{"formula": "ZrTi3Co2", "sg": "Cmcm", "xc": "r2SCAN meta-GGA", "formation energy [eV atom⁻¹]": -0.17}
{"formula": "orthorhombic ScAlN2(110) [wurtzite (10-10)] on trigonal silica(01-11)", "xc": "r2SCAN+rVV10", "W_sep [J m⁻²]": 2.01, "shortest nearest-neighbor distance across the interface [Å]": 1.70, "interfacial dipole energy [eV]": -0.824}
{"formula": "FeMoO4Cl", "sg": "P4/nmm", "xc": "r2SCAN+U", "electric field gradient (EFG) Vzz at iron nuclei [×10²¹ V/m²]": 5.45, "(Vxx − Vyy)/Vzz at the Fe site": 0.00, "electric field gradient (EFG) Vzz at molybdenum nuclei [×10²¹ V/m²]": 2.23, "(Vxx − Vyy)/Vzz at the Mo site": 0.01, "absolute value of eQV_zz/h at the molybdenum nucleus [MHz]": 1.19, "highest nuclear quadrupole resonance frequency of molybdenum [MHz]": 0.357}
{"formula": "ZnLaPt2Al2", "sg": "P-3m1", "case": "on the lattice of MgLaPt2Al2", "xc": "HSE06 hybrid DFT", "remark": "without LO-TO splitting", "maximum zone-center phonon frequency (no LO-TO splitting) [cm-1]": 284}
{"formula": "YMgAl", "sg": "P-62m", "xc": "HSE06 + SOC", "S_undoped(300 K) [μV K⁻¹]": -10, "S_undoped(600 K) [μV K⁻¹]": -19, "S_undoped(900 K) [μV K⁻¹]": -22}
{"formula": "CdBi2HfO6", "sg": "R3", "case": "on the lattice of MgBi2HfO6", "xc": "r2SCAN meta-GGA", "average distance from each atom to its closest neighbor [Å]": 2.121, "average of the 6 shortest interatomic distances from the Cd site [Å]": 2.259}
{"formula": "ZnCd3SeTe3", "sg": "Pmm2", "xc": "PET-MAD-S 1.6 (machine-learned potential)", "K0 [GPa]": 42}
{"formula": "YRuSb2", "sg": "P4/nmm", "xc": "r2SCAN meta-GGA", "N(EF) with SOC [per eV per atom]": 0.32}
{"formula": "omega-Zr", "sg": "P6/mmm", "xc": "r2SCAN meta-GGA", "bulk resistivity × MFP, basal plane [10⁻¹⁶ Ω m²]": 13.39, "(ρλ)_c [10⁻¹⁶ Ω m²]": 14.64}
{"formula": "HfNbCr4", "sg": "F-43m", "case": "Cr-site Mn, 1 in 16", "xc": "r2SCAN meta-GGA", "density of states within about 0.4 eV of the Fermi energy [states/eV per atom]": 0.736}
{"formula": "MgRhSn", "sg": "P-62m", "xc": "r2SCAN meta-GGA", "C_abs/V of a small sphere in water (400–700 nm) [μm²/μm³]": 23, "C_abs/V of a small sphere in water (700–1350 nm) [μm²/μm³]": 5.8}
{"formula": "ZnScSe", "sg": "P4/nmm", "xc": "r2SCAN meta-GGA", "K0 [GPa]": 71}
{"formula": "MnZnF4", "sg": "P-1", "xc": "r2SCAN meta-GGA", "remark": "not the ground state", "formation energy [eV atom⁻¹]": -2.74}
{"formula": "HfFeZn2", "sg": "Cmcm", "xc": "r2SCAN meta-GGA", "NN Zn–Zn separation [Å]": 2.43, "first-neighbor distance r(Fe–Zn) [Å]": 2.46, "first-neighbor distance r(Hf–Fe) [Å]": 2.73}
{"formula": "Ag3SbO4", "sg": "P4122", "case": "holes", "xc": "HSE06 + SOC", "thermopower S with 1e+18 carriers/cm³ at 900 K [μV K⁻¹]": 300, "thermopower S with 1e+19 carriers/cm³ at 900 K [μV K⁻¹]": 562, "thermopower S with 1e+20 carriers/cm³ at 900 K [μV K⁻¹]": 371, "thermopower S with 1e+21 carriers/cm³ at 900 K [μV K⁻¹]": 175}
{"formula": "CaIn2S4", "sg": "Cccm", "case": "S on In's site", "xc": "HSE06 hybrid DFT", "transition level (−/+) above Ev [eV]": 1.20, "transition level (−/+) below Ec [eV]": 1.90}
{"formula": "Ba2PdH4", "sg": "I4/mmm", "xc": "MACE-MPA-0 (machine-learned potential)", "C11 [GPa]": 66.49, "C12 [GPa]": 14.50, "C13 [GPa]": 23.34, "C33 [GPa]": 40.90, "C44 [GPa]": -4.78}
{"formula": "PdAgO2", "sg": "Pmmm", "case": "-2% biaxial strain in the (001) plane", "xc": "rev-vdW-DF2", "density of states within about 0.2 eV of the Fermi energy [states/eV per atom]": 0.487, "Fermi-surface average of vF [10⁵ m/s]": 3.082, "E_strained − E_unstrained [meV atom⁻¹]": 5.005, "average in-plane stress (tensile positive) [GPa]": -2.704}
{"formula": "CaMgPt", "sg": "Pnma", "xc": "r2SCAN meta-GGA", "vibrational free energy F_vib at T = 50 K [meV atom⁻¹]": 29, "vibrational free energy F_vib at T = 100 K [meV atom⁻¹]": 24, "vibrational free energy F_vib at T = 200 K [meV atom⁻¹]": 3, "vibrational free energy F_vib at T = 298 K [meV atom⁻¹]": -29, "vibrational free energy F_vib at T = 600 K [meV atom⁻¹]": -171, "vibrational free energy F_vib at T = 1000 K [meV atom⁻¹]": -418}
{"formula": "cubic CoSe2", "sg": "Pa-3", "xc": "vdW-DF3-opt2", "site-resolved spin magnetic moment of Co [μ_B]": 0.07}
{"formula": "Al0.3125Ga0.6875N/GaN on Mg0.0625Zn0.9375O(0001)", "xc": "HSE06 + SOC", "remark": "this method failed a lab check: barrier for holes", "valence-band offset (Al0.3125Ga0.6875N minus GaN) [eV]": -0.182}
{"formula": "CmO2", "sg": "Fm-3m", "xc": "HSE06 hybrid DFT", "computed energy gap for one spin direction [eV]": 5.69}
{"formula": "Immm Sr2PdO3(001) on Pnma MoO3(100)", "xc": "r2SCAN+rVV10", "W_sep [J m⁻²]": 0.884, "shortest nearest-neighbor distance across the interface [Å]": 2.55, "interfacial dipole energy [eV]": -3.64}
{"formula": "In4Si3GeO14", "sg": "R-3m", "xc": "DFT (PBEsol)", "formation energy [eV atom⁻¹]": -2.12}
{"formula": "C14H12Fe2N2O6", "sg": "P21/c", "xc": "r2SCAN+rVV10", "formation energy [eV atom⁻¹]": -0.27}
{"formula": "MgMoO4", "sg": "I41/amd", "xc": "r2SCAN+rVV10", "computed bandgap [eV]": 4.09, "experimental value": "MgMoO4 (C2/m): band gap = 4.97 eV (single crystal, optical absorption edge)"}
{"formula": "Li6Be2O5", "sg": "C2", "xc": "G0W0 from r2SCAN", "G0W0-corrected r2SCAN minimum direct band gap [eV]": 8.69, "minimum direct gap minus fundamental gap from G0W0 on top of r2SCAN [eV]": 0.04}
{"formula": "Sm2Gd2Cu2TiO10", "sg": "P21/c", "xc": "r2SCAN+U", "shear modulus G [GPa]": 72, "Young's modulus (Y) [GPa]": 188}
{"formula": "EuPS3", "sg": "P21/c", "xc": "r2SCAN meta-GGA", "electric field gradient (EFG) Vzz at europium nuclei [×10²¹ V/m²]": -4.21, "(Vxx − Vyy)/Vzz at the Eu site": 0.55, "absolute value of eQV_zz/h at the europium nucleus [MHz]": 92.0, "highest nuclear quadrupole resonance frequency of europium [MHz]": 26.2, "electric field gradient (EFG) Vzz at phosphorus nuclei [×10²¹ V/m²]": 0.88, "(Vxx − Vyy)/Vzz at the P site": 0.84}
{"formula": "hafnium oxide (001) (Pbca) on hexagonal cadmium sulfide (11-20)", "xc": "r2SCAN+rVV10", "W_sep [J m⁻²]": 0.82, "shortest nearest-neighbor distance across the interface [Å]": 2.26, "interfacial dipole energy [eV]": -0.08}
{"formula": "Cr3Sb", "sg": "Pm-3n", "case": "double counting: fixed, bands: pbesol, kelvin: 600", "xc": "PBEsol+DMFT at 600 K with a fixed double counting, paramagnetic", "charge gap of the paramagnetic DMFT solution [eV]": 0.0, "long-lived local magnetic moment (DMFT) [μ_B]": 4.22, "instantaneous on-site magnetic moment m_inst (DMFT) [μ_B]": 4.32}
{"formula": "LaNi2PtB", "sg": "Imma", "xc": "r2SCAN meta-GGA", "real part of the relative permittivity at 633 nm": -1.7, "dielectric loss factor ε″ at 633 nm wavelength": 21}